First-principles data

Compound  Space group  System  Theory  Remark  Result  experimental value
MgSiTe5  I-4  -  a fit to the RPA's screening (on r2SCAN's bands)  -  inverse screening length μ 1.14 Å⁻¹  -
PbF4  I4/mmm  -  r²SCAN  -  cell volume per atom 14.7 Å³ per atom  volume = 14.48 Å³/atom (diffraction)
Tl2CdSiTe4  I-42m  -  PBEsol  without LO-TO splitting  top zone-centre optical mode 325 1/cm  -
γ-CuBr  -  pressurized to 0.5 GPa  PBE+D3  -  cell volume per atom 22.6 Å³ per atom  CuBr (F-43m) at ambient pressure: volume = 23.03 Å³/atom (diffraction)
TlIn3I3Br  Pm  -  HSE06  -  calculated energy band gap 1.79 eV  -
CaY2Ni2  P63/mmc  -  r2SCAN+rVV10  -  density 4.17 g/cm^3; atomisation energy per atom 4.35 eV/atom  -
MgZnO2  P-4m2  +2% biaxial (100) strain at constant perpendicular cell length  SCAN  -  conduction-band effective mass 0.28 m_0  -
rock-salt ScS  -  -  r²SCAN  -  average DOS within approximately ±0.2 eV of the Fermi level 0.514 states/eV per atom; Fermi velocity averaged over the Fermi surface 7.509 10⁵ m/s; direction-averaged ωp 6.694 eV; direction-averaged ρλ 8.658 10⁻¹⁶ Ω m²  -
LiCrF6  R-3  -  r2SCAN+U  -  density 3.10 g/cm^3; energy above the lowest-energy combination of other phases -22 meV per atom  -
MnThI6  R-3  -  r2SCAN+rVV10  -  density 5.49 g/cm^3; energy above the lowest-energy combination of other phases 61 meV per atom; atomisation energy per atom 3.44 eV/atom  -
HgCdTe2  P-4m2  -  PBEsol  doubtful  directionally averaged linear coefficient of thermal expansion (CTE) at 300 K 5.418 ×10⁻⁶ K⁻¹  -
Mn2F5  C2  -  r2SCAN+U  -  density 3.90 g/cm^3; energy above the lowest-energy combination of other phases 20 meV per atom  Mn2F5 (phase not stated): density = 3.93 g/cm³ (powder, X-ray density from the cell, X-ray diffraction)
Sr2NiTaO6  I4/m  double counting: following, kelvin: 600  PBEsol+DMFT at 600 K, paramagnetic  -  PM-phase electronic gap within DMFT 0.0 eV; DMFT mass enhancement 3.9; coefficient of the T-linear electronic heat capacity per formula unit in DMFT 17.1 mJ/(mol K²); largest long-lived local moment along one axis in paramagnetic DMFT 1.0 Bohr magnetons; largest instantaneous local magnetic moment along one axis from DMFT 1.36 Bohr magnetons  -
Bi2InSbS6  Cm  sheet, 2 layers  PET-OMat-S+D3(BJ) (machine-learned potential)  -  cleavage energy 0.40 J/m^2  -
MnPd2F6  Aea2  -  r2SCAN+U  -  formation energy per atom -1.92 eV/atom  -
Sc5NiSi2  Ima2  -  r²SCAN  -  highest magnetic moment on any atom 0.07 Bohr magnetons; magnetization 0.04 T; absolute spin polarisation at the Fermi level 24 %; lowest energy among non-FM spin configurations, referenced to FM 1 meV per magnetic atom  -
K2Ba  P63/mmc  -  r²SCAN  -  formation energy per atom 0.10 eV/atom  -
PbSiO3  P21/c  -  HSE06  -  calculated energy band gap 4.47 eV  -
BeBrCl  C2/m  -  HSE06  -  calculated energy band gap 6.97 eV  -
LuPd2Bi  Fm-3m  -  r²SCAN  -  magnetic moment per atom 0.00 μB per atom  -
Cd4BeSe5  I-4  -  r2SCAN+rVV10  -  density 5.54 g/cm^3; energy above the lowest-energy combination of other phases 15 meV per atom; atomisation energy per atom 3.03 eV/atom  -
Rb2MnBr6  P-3m1  -  r2SCAN+U  -  calculated lowest direct bandgap 0.51 eV  -
RbCu2TaSe4  Ama2  -  r2SCAN+rVV10  -  density 5.66 g/cm^3; energy above the lowest-energy combination of other phases -11 meV per atom; atomisation energy per atom 4.39 eV/atom  -
Mg8Sn3Si  Pm-3m  -  PBE  -  isotropic shear modulus μ (Hill approximation) 28.04 GPa; Young's modulus E in the Hill approximation 69.32 GPa; max. Γ phonon freq. (computed cell) 289.6 1/cm; energy of mixing ΔE_mix (reference states: Mg2Si and Mg2Sn, both in space group Fm-3m) 14.35 meV per atom; Poisson's ratio (Voigt–Reuss–Hill average) 0.236; aggregate compressional wave velocity VP 5.033 km/s  -